r²SCAN+rVV10 predicts that La5GaSe8 [I-4] has a vibrational entropy S_vib at T = 50 K of 87 J/(mol K), a vibrational entropy S_vib at T = 100 K of 241 J/(mol K), a vibrational entropy S_vib at T = 200 K of 454 J/(mol K), a vibrational entropy S_vib at T = 298 K of 587 J/(mol K), a vibrational entropy S_vib at T = 600 K of 827 J/(mol K) and a vibrational entropy S_vib at T = 1000 K of 1005 J/(mol K).
PBEsol+DMFT predicts that RhNi3Cu4 [I4/mmm] has a Sommerfeld constant of 73.200 mJ/(mol K²).
PBEsol+DMFT predicts that HfTaNbC₃ [P3m1, trigonal] (-1.2% (11-20) biaxial strain) has a Sommerfeld constant of 4.002 mJ/(mol K²).
DFT-r2SCAN predicts that LaFeCoSi₂ [I-4m2, tetragonal] has a formation energy relative to the convex hull of 34 meV per atom, a cohesive energy E_c of 5.09 eV atom⁻¹, a total density of states (TDOS) at E_F of 0.65 per eV per atom, a band value of the electronic specific heat coefficient of 7.65 mJ/(mol K²) and a ρ_calc of 6.28 g/cm^3.
PBEsol+DMFT gives MgRePd₆ [I4mm, tetragonal] a Sommerfeld constant of 14.304 mJ/(mol K²).
DFT-r2SCAN predicts that Ti2MnRu [P4/mmm] has a formation energy relative to the convex hull of 3 meV per atom, a cohesive energy E_c of 5.21 eV atom⁻¹, a total density of states (TDOS) at E_F of 0.48 per eV per atom, a band value of the electronic specific heat coefficient of 4.56 mJ/(mol K²) and a ρ_calc of 7.47 g/cm^3.
PBEsol+DMFT predicts that HoNi2Ge2 [I4/mmm] (remark: not the ground state) has a Sommerfeld constant of 8.930 mJ/(mol K²).
DFT-r2SCAN predicts that V₂RuIr [Cmcm, orthorhombic] has a formation energy relative to the convex hull of 0.0 meV per atom, a cohesive energy E_c of 6.17 eV atom⁻¹, a total density of states (TDOS) at E_F of 0.46 per eV per atom, a band value of the electronic specific heat coefficient of 4.32 mJ/(mol K²), a ρ_calc of 12.1 g/cm^3 and a formation energy E_f calculated with spin–orbit coupling (SOC) of -0.475 eV atom⁻¹.
PBEsol+DMFT gives Ta₂VN₃ [P-62c, hexagonal] a Sommerfeld constant of 2.502 mJ/(mol K²).
DFT-r2SCAN gives MoNiPt₁₄ [P4/mmm, tetragonal] a formation energy relative to the convex hull of 21 meV per atom, a cohesive energy E_c of 5.73 eV atom⁻¹, a total density of states (TDOS) at E_F of 1.14 per eV per atom, a band value of the electronic specific heat coefficient of 42.9 mJ/(mol K²), a ρ_calc of 19.92 g/cm^3 and a formation energy E_f calculated with spin–orbit coupling (SOC) of -0.107 eV atom⁻¹.
DFT-r2SCAN gives Mg₄RhAu₃ [P4/mmm, tetragonal] a formation energy relative to the convex hull of 8 meV per atom, a cohesive energy E_c of 3.41 eV atom⁻¹, a total density of states (TDOS) at E_F of 0.28 per eV per atom, a band value of the electronic specific heat coefficient of 5.28 mJ/(mol K²), a ρ_calc of 9.80 g/cm^3 and a formation energy E_f calculated with spin–orbit coupling (SOC) of -0.597 eV atom⁻¹.
DFT-r2SCAN gives MnRuSi [Pnma, orthorhombic] a formation energy relative to the convex hull of 0.0 meV per atom, a cohesive energy E_c of 5.26 eV atom⁻¹, a total density of states (TDOS) at E_F of 0.41 per eV per atom, a band value of the electronic specific heat coefficient of 2.91 mJ/(mol K²) and a ρ_calc of 7.27 g/cm^3.
DFT-r2SCAN gives Nb₂VRu [P4/mmm, tetragonal] a formation energy relative to the convex hull of 27 meV per atom, a cohesive energy E_c of 6.21 eV atom⁻¹, a total density of states (TDOS) at E_F of 0.55 per eV per atom, a band value of the electronic specific heat coefficient of 5.16 mJ/(mol K²) and a ρ_calc of 8.98 g/cm^3.
r²SCAN+rVV10 predicts that amorphous Al95La5 oxide (remark: a learned potential made the glass) has a S_vib at T = 300 K of 1.62 k_B per atom and a vibrational zero-point energy of 89.4 meV per atom.
DFT-r2SCAN gives Ni3PdO4 [Fmmm] an average linear thermal expansion coefficient at 300 K of 5.151 ppm/°C, a Grüneisen constant γ at 300 K of 1.033, an isobaric heat capacity at 300 K of 148.32 J/(mol K) and an entropy at 298.15 K of 136.32 J/(mol K).
DFT-r2SCAN predicts that Zr6AlO [R-3] has a formation energy relative to the convex hull of 89 meV per atom, a cohesive energy E_c of 5.90 eV atom⁻¹, a total density of states (TDOS) at E_F of 0.87 per eV per atom, a band value of the electronic specific heat coefficient of 16.40 mJ/(mol K²) and a ρ_calc of 6.18 g/cm^3.
DFT-r2SCAN predicts that CaRhAs [P-62m, hexagonal] has a formation energy relative to the convex hull of 13 meV per atom, a cohesive energy E_c of 4.46 eV atom⁻¹, a total density of states (TDOS) at E_F of 0.21 per eV per atom, a band value of the electronic specific heat coefficient of 1.50 mJ/(mol K²) and a ρ_calc of 6.54 g/cm^3.
PBEsol+DMFT gives Au6Ni5 [Immm] a Sommerfeld constant of 82.97 mJ/(mol K²).
DFT-r2SCAN predicts that 6H-Ba₄Ta₂O₉ [P6₃/m, hexagonal] has a volume V at T = 300 K of 17.86 Å³ per atom, a density at 300 K of 6.54 g/cm^3, a bulk modulus without zero-point or thermal effects of 81 GPa, a volumetric elastic modulus at 0 K of 80 GPa, a volumetric elastic modulus at 300 K of 78 GPa and an isobaric heat capacity at 300 K of 310 J/(mol K). Measurements on it find a volume of 17.83 Å³/atom (diffraction).
DFT-r2SCAN predicts that Hf5TaC6 [C2/m] has a formation energy relative to the convex hull of 0.0 meV per atom, a cohesive energy E_c of 8.17 eV atom⁻¹, a total density of states (TDOS) at E_F of 0.15 per eV per atom, a band value of the electronic specific heat coefficient of 4.3 mJ/(mol K²), a ρ_calc of 12.98 g/cm^3 and a formation energy E_f calculated with spin–orbit coupling (SOC) of -1.049 eV atom⁻¹.
PBEsol+DMFT gives HfCo2P2 [P-3m1] a Sommerfeld constant of 12.420 mJ/(mol K²).
PBEsol+DMFT gives WFe₃Si₂ [P4/mmm, tetragonal] (under an applied pressure of 6 GPa) a Sommerfeld constant of 8.028 mJ/(mol K²).
PBEsol+DMFT predicts that Ru₂Ir₃Ag₃ [Pmm2, orthorhombic] has a Sommerfeld constant of 34.224 mJ/(mol K²).
PBEsol+DMFT gives Co4CdSi3 [R3] a Sommerfeld constant of 28.840 mJ/(mol K²).
DFT-r2SCAN predicts that Yb₂MgReO₆ [P2₁/c, monoclinic] has a formation energy relative to the convex hull of 29 meV per atom, a cohesive energy E_c of 5.87 eV atom⁻¹, a total density of states (TDOS) at E_F of 0.61 per eV per atom, a band value of the electronic specific heat coefficient of 14.3 mJ/(mol K²), a ρ_calc of 9.50 g/cm^3 and a formation energy E_f calculated with spin–orbit coupling (SOC) of -2.847 eV atom⁻¹.
DFT-r2SCAN gives Ti4AuInC2 [P-6m2] a formation energy relative to the convex hull of 33 meV per atom, a cohesive energy E_c of 5.73 eV atom⁻¹, a total density of states (TDOS) at E_F of 0.61 per eV per atom, a band value of the electronic specific heat coefficient of 11.44 mJ/(mol K²), a ρ_calc of 7.59 g/cm^3 and a formation energy E_f calculated with spin–orbit coupling (SOC) of -0.762 eV atom⁻¹.
DFT-r2SCAN gives CoPtZnAl [F-43m] a formation energy relative to the convex hull of 14 meV per atom, a cohesive energy E_c of 4.46 eV atom⁻¹, a total density of states (TDOS) at E_F of 0.21 per eV per atom, a band value of the electronic specific heat coefficient of 1.96 mJ/(mol K²), a ρ_calc of 10.93 g/cm^3 and a formation energy E_f calculated with spin–orbit coupling (SOC) of -0.581 eV atom⁻¹.
DFT-r2SCAN gives BaMgRu₂Ge₂ [P4mm, tetragonal] a formation energy relative to the convex hull of 69 meV per atom, a cohesive energy E_c of 4.43 eV atom⁻¹, a total density of states (TDOS) at E_F of 0.51 per eV per atom, a band value of the electronic specific heat coefficient of 7.20 mJ/(mol K²) and a ρ_calc of 6.40 g/cm^3.
PBEsol+DMFT predicts that Zr₂TiVS₈ [P-3m1, trigonal] has a Sommerfeld constant of 42.41 mJ/(mol K²).
r²SCAN, harmonic, at constant volume gives Lu₃ScO₆ [R-3, rhombohedral] a constant-volume heat capacity at 298 K (r2SCAN, harmonic approximation) of 198 J/(mol K).
DFT-r2SCAN predicts that Sr2Ag12In5 [R-3m] has a formation energy relative to the convex hull of 41 meV per atom, a cohesive energy E_c of 2.80 eV atom⁻¹, a total density of states (TDOS) at E_F of 0.31 per eV per atom, a band value of the electronic specific heat coefficient of 13.9 mJ/(mol K²) and a ρ_calc of 8.36 g/cm^3.
DFT-r2SCAN gives scheelite SrWO₄ a vibrational entropy S_vib at T = 50 K of 13.8 J/(mol K), a vibrational entropy S_vib at T = 100 K of 43.8 J/(mol K), a vibrational entropy S_vib at T = 200 K of 97.8 J/(mol K), a vibrational entropy S_vib at T = 298 K of 139.8 J/(mol K), a vibrational entropy S_vib at T = 600 K of 228.6 J/(mol K) and a vibrational entropy S_vib at T = 1000 K of 300.6 J/(mol K). In the lab, SrWO4 (I41/a) shows a standard entropy of 138 J/(mol K) (tetragonal, 298 K).